* Sn3HfO8 (tin hafnium oxide) [Cmmm]: HSE06 computed lowest direct bandgap 3.730 eV
* FeCu4La4BaO13 [P4/m]: r2SCAN+U rms atomic displacement of barium per Cartesian direction at 0 K 0.039 angstrom, rms atomic displacement of lanthanum per Cartesian direction at 0 K 0.034 angstrom, rms atomic displacement of copper per Cartesian direction at 0 K 0.038 angstrom, rms atomic displacement of iron per Cartesian direction at 0 K 0.036 angstrom, rms atomic displacement of oxygen per Cartesian direction at 0 K 0.061 angstrom
* PdCuP2O7 [C2]: r2SCAN+U average copper spin moment with its induced spin polarisation included 1 Bohr magnetons
* low cristobalite (SiO2): r²SCAN volume 14.2 Å3/atom; vs lab value: volume = 14.27 Å³/atom (296 K, diffraction)
* C36H30N4 [P-1]: r2SCAN+rVV10 C44 5.9 GPa, C55 4.3 GPa, C66 5.1 GPa, C14 0.4 GPa, C15 -1.8 GPa, C16 -2.0 GPa
* CaLaPd2P2 (calcium lanthanum palladium phosphide) [P63/mmc]: r²SCAN free-carrier plasma energy without interband screening 3.75 eV, lowest principal unscreened plasma frequency 0.60 eV, lowest-energy plasmon 14.14 eV, solar-weighted absorptance of an optically thick sample 55 %, visible light transmittance of a 10 nm film 44 %, hyperbolic bandwidth 0.39 eV
* RaReO4 (radium rhenium oxide) [I41/a]: r²SCAN energy separation to the next valence band of the same spin 0.00 eV
* α-SnO [P4/nmm], Ga on Sn's site next to K on Sn's site: HSE06 metastable (0/−) CTL above the VBM 0.60 eV, metastable (0/−) CTL below the CBM 0.02 eV, metastable (−/2−) CTL above the VBM 0.33 eV, metastable (−/2−) CTL below the CBM 0.28 eV
* intermetallic Sr2PdZn [R3m]: r2SCAN+rVV10 monolayer strain on release from the crystal 0.6 %, center-to-center distance between adjacent layers in the bulk 7.80 angstrom, minimum interlayer atom–atom distance 4.52 angstrom
* BaZnMgTe3 (barium zinc magnesium telluride) [Cmcm]: PET-MAD-S 1.6 (machine-learned potential) lowest zone-center optical phonon frequency (negative if imaginary) -58.90 1/cm
* marcasite-type RuP2 [Pnnm], T/K = 300: r²SCAN cubic-to-harmonic force ratio in percent at classical thermal displacements 11, four-phonon scattering as a percentage of all scattering of heat-carrying phonons 2, tunnelling contribution as a percentage of thermal conductivity 0.00
* fluorite-type Al2Pt [Fm-3m], T/K = 300: r²SCAN (remark: metallic, and in good metals electrons carry most of the heat; the lattice part leaves out scattering by electrons, so may be too high) Wiedemann–Franz estimate of κe at T = 300 K 110 W/(m·K), lattice thermal conductivity κL 23 W/(m·K), isotopically pure κph 23 W/(m·K), κL at 100 nm grain size 13 W/(m·K), lattice component of thermal diffusivity 10 mm²/s, heat capacity at constant volume (Cv) 2.19 MJ/(m³ K), heat-capacity-weighted relative anharmonic linewidth (% of phonon frequency) 0.65
* SrPd2Ag [R-3m]: r²SCAN worst-axis ρ0λ 26.4 ×10⁻¹⁶ Ω m²
* VCu3Te2S2 [Cmm2]: r²SCAN (remark: signs depend on the cell's orientation) piezoelectric matrix element e15 (stress-charge form) 0.13 C/m2, piezoelectric matrix element e24 (stress-charge form) -0.19 C/m2, piezoelectric matrix element e31 (stress-charge form) -0.05 C/m2, piezoelectric matrix element e32 (stress-charge form) -0.17 C/m2, piezoelectric matrix element e33 (stress-charge form) 0.01 C/m2
* Cs2Rb2BeAs2 (cesium rubidium beryllium arsenide) [R-3m]: HSE06 computed E_gap 1.42 eV
* V4Ta2Ge3N3 [C2/c]: r²SCAN Ta 5d projected DOS at the Fermi level (states/eV per Ta atom) 0.63, V 3d projected DOS at the Fermi level (states/eV per V atom) 0.97, Ge 4s projected DOS at the Fermi level (states/eV per Ge atom) 0.021, Ge 4p projected DOS at the Fermi level (states/eV per Ge atom) 0.18, N 2p projected DOS at the Fermi level (states/eV per N atom) 0.077
* TiBi2FeO6 [R-3]: PBEsol net spin moment 0.40 μB/atom
* TcAcO4F2 [P1]: r²SCAN ΔE_hull 19 meV/atom, cohesive energy 5.62 eV per atom, calculated density 5.11 g cm⁻³, formation energy with SOC -2.755 eV per atom
* AgZnRhF6 (silver zinc rhodium fluoride) [P-31c]: r²SCAN bulk modulus B 56 GPa
* olivine-type Mg2GeSe4, Mn_Mg, under growth conditions most conducive to the defect, on the 4a site at (0, 0, 0): r2SCAN with HSE06 band edges formation energy in the -1 charge state with the Fermi level at the valence band maximum 2.53 eV
* In2Si (indium silicide) [I4/mcm], keeping the In2Al lattice: SevenNet-l3i5 (machine-learned potential) (remark: doubtful: it relaxed to a cell whose proportions differ from the given one's by over 8%) lowest zone-center optical phonon frequency (negative if imaginary) -133.6 1/cm
* ZrMgK2Se2S2 [P2/m]: LDA (remark: doubtful: it includes the strain energy of another functional's geometry) energy relative to the composition-weighted average of K2MgZrS4 and K2MgZrSe4 in their P2/m forms 3.848 meV/atom
* intermetallic SrHg2 [Imma]: r²SCAN DOS(EF) 0.57 per eV per atom
* C14H4Se12 [P-1], keeping the C14H4S12 lattice: GW (G0W0@r2SCAN) computed lowest direct bandgap 1.869 eV